DFT results

compound	symmetry	method	result	lab value
Ni₃Sn₄	C2/m, monoclinic	BEEF-vdW	rigidity modulus μ of the isotropic aggregate 44.5 GPa; orientation-averaged Young's modulus 115 GPa; Poisson's ratio of a randomly oriented polycrystal 0.288; second-order elastic constant C11 160 GPa; second-order elastic constant C12 57.9 GPa; second-order elastic constant C13 54.0 GPa	shear modulus 50 GPa (293 K, from Young's modulus and Poisson's ratio measured in compression), Young's modulus 133.3 GPa (monoclinic), Poisson's ratio 0.33 (monoclinic)
gadolinium hexaboride	Pm3̄m, cubic	GGA-PBE	rigidity modulus μ of the isotropic aggregate 96.7 GPa; orientation-averaged Young's modulus 244 GPa; Poisson's ratio of a randomly oriented polycrystal 0.259; second-order elastic constant C11 462 GPa; second-order elastic constant C12 21.6 GPa; second-order elastic constant C13 21.6 GPa	Young's modulus 209 GPa (polycrystal, 96.7% dense), C11 467 GPa (single crystal, 200 K, ultrasonic), C12 51 GPa (single crystal, 200 K, ultrasonic)
wurtzite cadmium selenide	P6₃mc, hexagonal	r2SCAN+D3	rigidity modulus μ of the isotropic aggregate 14.4 GPa; orientation-averaged Young's modulus 39.7 GPa; Poisson's ratio of a randomly oriented polycrystal 0.377; second-order elastic constant C11 73.9 GPa; second-order elastic constant C12 46.5 GPa; second-order elastic constant C13 39.6 GPa	shear modulus 15.3 GPa, Young's modulus 42 GPa, Poisson's ratio 0.37, C11 74.6 GPa, C12 46.1 GPa, C13 39.26 GPa (wurtzite, single crystal, 298 K, adiabatic)
olivine-type beryllium aluminum oxide	-	GGA-PBEsol	rigidity modulus μ of the isotropic aggregate 152 GPa; orientation-averaged Young's modulus 371 GPa; Poisson's ratio of a randomly oriented polycrystal 0.223; second-order elastic constant C11 416 GPa; second-order elastic constant C12 121 GPa; second-order elastic constant C13 107 GPa	shear modulus 160 GPa (single crystal, aggregate average of measured single-crystal elastic constants), Young's modulus 446 GPa, Poisson's ratio 0.3
pyrochlore yttrium dititanate	-	revTPSS	rigidity modulus μ of the isotropic aggregate 105 GPa; orientation-averaged Young's modulus 267 GPa; Poisson's ratio of a randomly oriented polycrystal 0.270; second-order elastic constant C11 342 GPa; second-order elastic constant C12 119 GPa; second-order elastic constant C13 119 GPa	C11 329.5 GPa (single crystal, resonant ultrasound spectroscopy)
skutterudite iridium triarsenide	-	PBE+D3	rigidity modulus μ of the isotropic aggregate 88.8 GPa; orientation-averaged Young's modulus 220 GPa; Poisson's ratio of a randomly oriented polycrystal 0.240; second-order elastic constant C11 271 GPa; second-order elastic constant C12 75.9 GPa; second-order elastic constant C13 75.9 GPa	-
AlB2-type scandium diboride	-	HSEsol	rigidity modulus μ of the isotropic aggregate 220 GPa; orientation-averaged Young's modulus 487 GPa; Poisson's ratio of a randomly oriented polycrystal 0.109; second-order elastic constant C11 548 GPa; second-order elastic constant C12 49.3 GPa; second-order elastic constant C13 65.8 GPa	Young's modulus 480 GPa (experiment quoted from Levchenko et al.)
hauerite (manganese disulfide)	-	SCAN	rigidity modulus μ of the isotropic aggregate 40.6 GPa; orientation-averaged Young's modulus 102 GPa; Poisson's ratio of a randomly oriented polycrystal 0.263; second-order elastic constant C11 131 GPa; second-order elastic constant C12 42.4 GPa; second-order elastic constant C13 42.4 GPa	-
γ-cuprous bromide	F4̄3m, cubic	PBE+D3	rigidity modulus μ of the isotropic aggregate 10.7 GPa; orientation-averaged Young's modulus 29.9 GPa; Poisson's ratio of a randomly oriented polycrystal 0.402; second-order elastic constant C11 58.4 GPa; second-order elastic constant C12 47.1 GPa; second-order elastic constant C13 47.1 GPa	C11 43.5 GPa, C12 34.9 GPa
α-thallium metal	-	rVV10	rigidity modulus μ of the isotropic aggregate 6.18 GPa; orientation-averaged Young's modulus 17.4 GPa; Poisson's ratio of a randomly oriented polycrystal 0.406; second-order elastic constant C11 36.1 GPa; second-order elastic constant C12 28.6 GPa; second-order elastic constant C13 24.4 GPa	shear modulus 2.75 GPa (hcp), Young's modulus 8.27 GPa, Poisson's ratio 0.45 (α-Tl, hcp), C11 41.9 GPa (hexagonal, single crystal, 298 K), C12 36.6 GPa (hexagonal, single crystal, 298 K), C13 29 GPa (hexagonal, single crystal, 298 K, adiabatic)
diaspore (AlO(OH))	Pnma	optB88-vdW	rigidity modulus μ of the isotropic aggregate 115 GPa; orientation-averaged Young's modulus 276 GPa; Poisson's ratio of a randomly oriented polycrystal 0.197; second-order elastic constant C11 325 GPa; second-order elastic constant C12 90.7 GPa; second-order elastic constant C13 75.1 GPa	shear modulus 117.2 GPa (by Brillouin spectroscopy, on a single crystal)
α-titanium aluminum carbide 312	-	revTPSS	rigidity modulus μ of the isotropic aggregate 136 GPa; orientation-averaged Young's modulus 320 GPa; Poisson's ratio of a randomly oriented polycrystal 0.180; second-order elastic constant C11 372 GPa; second-order elastic constant C12 78.6 GPa; second-order elastic constant C13 73.8 GPa	shear modulus 124 GPa, Young's modulus 297 GPa, Poisson's ratio 0.2
hcp cadmium metal	-	revTPSS	rigidity modulus μ of the isotropic aggregate 28.8 GPa; orientation-averaged Young's modulus 74.8 GPa; Poisson's ratio of a randomly oriented polycrystal 0.296; second-order elastic constant C11 135 GPa; second-order elastic constant C12 48.7 GPa; second-order elastic constant C13 41.8 GPa	shear modulus 24 GPa (hexagonal), Young's modulus 51 GPa (hcp, polycrystal), Poisson's ratio 0.3 (isotropic), C11 121 GPa (hexagonal, single crystal, 293 K, ultrasonic), C12 39.77 GPa (hexagonal, single crystal, 298 K), C13 40.6 GPa (hcp, single crystal)
inverse spinel cobalt ferrite	Imma, orthorhombic	r²SCAN	rigidity modulus μ of the isotropic aggregate 70.1 GPa; orientation-averaged Young's modulus 188 GPa; Poisson's ratio of a randomly oriented polycrystal 0.339	CoFe2O4 (Fd-3m): Poisson's ratio 0.307 (polycrystal, 95% dense, ultrasonic longitudinal and transverse speeds)
aragonite-type strontium carbonate	-	HSEsol	rigidity modulus μ of the isotropic aggregate 33.8 GPa; orientation-averaged Young's modulus 86.5 GPa; Poisson's ratio of a randomly oriented polycrystal 0.282; second-order elastic constant C11 78.0 GPa; second-order elastic constant C12 34.9 GPa; second-order elastic constant C13 45.3 GPa	shear modulus 32 GPa (strontianite (aragonite type), single crystal, 298 K, aggregate from single-crystal stiffnesses, Brillouin spectroscopy)
cubic scandium trifluoride	-	HSE	rigidity modulus μ of the isotropic aggregate 43.8 GPa; orientation-averaged Young's modulus 114 GPa; Poisson's ratio of a randomly oriented polycrystal 0.305; second-order elastic constant C11 253 GPa; second-order elastic constant C12 19.7 GPa; second-order elastic constant C13 19.7 GPa	-